formula  symmetry  case  functional  remark  result  lab value
wurtz-stannite AgCd$_2$GaSe$_4$  No. 31  -  r²SCAN + SOC  -  r2SCAN gap with the coupling 0.96 eV  band gap = 1.7 eV (293 K, optical absorption edge)
(110) TiSn$_2$O$_4$ surface  No. 135  -  r²SCAN  -  surface ionization energy 4.95 eV  -
CsCuO2  Cmcm  at 300 K  r²SCAN  -  frequency below which heat is carried in 100 nm grains (50%) 199 cm-1; frequency below which heat is carried in 100 nm grains (90%) 335 cm-1  -
Fe$_3$OF$_5$  No. 12  -  r²SCAN+U and HSE06  -  highest polar longitudinal frequency 703 cm-1  -
CaRhH$_3$  No. 221  -  r²SCAN  -  volume 9.6 Å³/atom  -
LiSn$_2$As$_2$  No. 166  -  rev-vdW-DF2  -  theoretical band gap of a free layer 0.00 eV  -
BaPd$_2$Hg$_2$  No. 139  -  r²SCAN  -  density 10.13 g/cm³; energy above competing phases 66 meV/atom; cohesive energy 2.72 eV/atom; states at Fermi level 0.32 per eV per atom  -
PtAg2Au5  Pbam  -  r²SCAN  -  states at the Fermi level per eV per atom of its element (Pt 5d) 0.37; states at the Fermi level per eV per atom of its element (Ag 4d) 0.069; states at the Fermi level per eV per atom of its element (Au 5d) 0.076  -
ZnS  R-3m  -  TASK  -  theoretical band gap 3.58 eV  ZnS (β, F-43m): band gap = 3.66 eV
Lu2O3  R-3c  temperature: 300, mass of: Lu, mass: 45.0  Boltzmann equation in r²SCAN, with Lu's mass set to 45  -  share of the lattice thermal conductivity that is tunnelling between modes at 300 K by the Boltzmann equation in r2SCAN, with one element's mass changed 2.62 %; share of the heat-carrying phonons' scattering that is by four-phonon collisions at 300 K by the Boltzmann equation in r2SCAN, with one element's mass changed 3.4 %; free path beyond which half of the heat is carried at 300 K by the Boltzmann equation in r2SCAN, with one element's mass changed 63.4 nm; lattice thermal conductivity along a at 300 K by the Boltzmann equation in r2SCAN, with one element's mass changed 17.50 W/(m K); lattice thermal conductivity along b at 300 K by the Boltzmann equation in r2SCAN, with one element's mass changed 17.50 W/(m K); lattice thermal conductivity along c at 300 K by the Boltzmann equation in r2SCAN, with one element's mass changed 16.06 W/(m K)  -
gallium vanadate (GaVO$_4$)  No. 82  -  r²SCAN  -  elastic constant (C11) 31.9 GPa; elastic constant (C12) -15.8 GPa; elastic constant (C13) 6.5 GPa; elastic constant (C33) 39.2 GPa; elastic constant (C44) 5.2 GPa; elastic constant (C66) 12.9 GPa  -
AuSn2In  I-4m2  -  optB88-vdW  -  volume 24.8 Å³/atom  -
CaFe$_3$Si$_2$  No. 194  -  r²SCAN  -  mean Bader charge (Ca) 1.40 e; mean Bader charge (Fe) -0.12 e; mean Bader charge (Si) -0.52 e  -
MnCo4Ge6  I-42m  -  SevenNet-l3i5 (machine-learned potential)  -  lowest optical phonon at the zone centre (negative if imaginary) 72.54 cm⁻¹  -
yttrium orthovanadate (YVO$_4$)  No. 141  -1.5% (001) biaxial strain  TM  -  energy relative to the unstrained cell 5.515 meV/atom; mean in-plane stress, positive in tension -4.137 GPa  -
(10$\bar{1}$3) NaRaP surface  No. 194  -  r²SCAN  perhaps lowered by a distortion  surface energy 0.53 J/m2  -
LaRhO3  Pnma  -  r²SCAN  -  rms displacement along one axis (O, 0 K) 5.6 pm; rms displacement along one axis (O, 300 K) 8.3 pm; rms displacement along one axis (Rh, 0 K) 3.0 pm; rms displacement along one axis (Rh, 300 K) 5.7 pm; rms displacement along one axis (La, 0 K) 3.3 pm; rms displacement along one axis (La, 300 K) 7.3 pm  -
RbTlW2O8  P-3m1  -  r²SCAN  -  energy above hull 59 meV/atom; cohesive energy 5.44 eV/atom; density 5.55 g/cm³; formation energy with spin-orbit coupling -1.966 eV/atom  -
Sr2Ge2Se5  P21/c  -  r²SCAN+rVV10  -  electrons per atom (filled shells, Ge 4s) 1.3; band centre from the valence band top (filled shells, Ge 4s) -9.02 eV; electrons per atom (filled shells, Ge 4p) 2.3; electrons per atom (filled shells, Se 4p) 4.8; band centre from the valence band top (filled shells, Se 4p) -1.92 eV  -
Sr$_8$PtAu$_2$N  No. 10  -  r²SCAN  -  field gradient Vzz (N) -0.83 ×10²¹ V/m²; field gradient's asymmetry (N) 0.25; quadrupole coupling size (N) 0.411 MHz; highest NQR line (N) 0.334 MHz  -
Ba$_3$MoO$_6$  No. 148  n-type conduction  HSE06 + SOC  -  highest power factor over relaxation time (300 K) 11 ×10¹⁰ W/(m K² s); highest power factor over relaxation time (600 K) 17 ×10¹⁰ W/(m K² s); highest power factor over relaxation time (900 K) 18 ×10¹⁰ W/(m K² s)  -
Rb$_2$TlBiO$_4$  No. 82  -  r²SCAN  -  theoretical band gap 1.22 eV  -
ordered InAs$_{0.75}$P$_{0.25}$  No. 215  -  r²SCAN  -  mean static permittivity 15.0; mean polar phonon 32 meV; mean phonon 20 meV  -
W$_2$RuB$_2$  No. 128  -  r²SCAN  -  nearest neighbours (B–B) 1.87 Å; nearest neighbours (W–B) 2.30 Å; nearest neighbours (Ru–B) 2.38 Å  -
K$_2$LiIrH$_6$  No. 164  -  r²SCAN  -  energy above hull 0.0 meV/atom; cohesive energy 2.97 eV/atom; density 3.37 g/cm³; formation energy with spin-orbit coupling -0.530 eV/atom  -
lithium aluminum telluride (LiAlTe$_2$)  No. 122  mobile holes (h⁺)  HSE06 + SOC  -  Seebeck coefficient at 900 K (doping 1e+18 per cm³) 667 μV/K; Seebeck coefficient at 900 K (doping 1e+19 per cm³) 470 μV/K; Seebeck coefficient at 900 K (doping 1e+20 per cm³) 281 μV/K; Seebeck coefficient at 900 K (doping 1e+21 per cm³) 120 μV/K  -
Cs2KIrF6  Fm-3m  (110) surface, 9.6 Å film  BLYP  -  surface electron affinity 1.89 eV  -
AgScSe$_2$  No. 164  -  r²SCAN + SOC  The undoped crystal's own electrons and holes change the coefficient by 10 μV/K or more up to 10¹⁸ per cm³ at 900 K, and the second set's often at heavier doping and lower temperature too. Those values hang on the gap, and on giving electrons and holes the same relaxation time. r2SCAN usually makes a gap too narrow. HSE06 gives these bands a gap of 1.38 eV  undoped carriers of each sign (600 K) 1.2e+16 per cm³; undoped carriers of each sign (900 K) 4.8e+17 per cm³  -
K$_3$La$_2$AsS$_2$  No. 166  spin-orbit: if heavy  r²SCAN with the coupling to phonons  -  Sommerfeld coefficient γ in r2SCAN, with any correction for spin-orbit coupling 8.70 mJ/(mol K²)  -
TiAuIn$_2$  No. 123  -  r²SCAN  -  sizes of spin moments (with spin-orbit coupling, Ti) 0.82 μB  -
Sc$_2$In$_4$O$_9$  No. 165  -  r²SCAN  -  lattice thermal conductivity in its best direction at 300 K by the Boltzmann equation in r2SCAN 10.45 W/(m K)  -
Co$_2$PdSn$_4$  No. 166  -  r²SCAN  -  volume 18.8 Å³/atom  -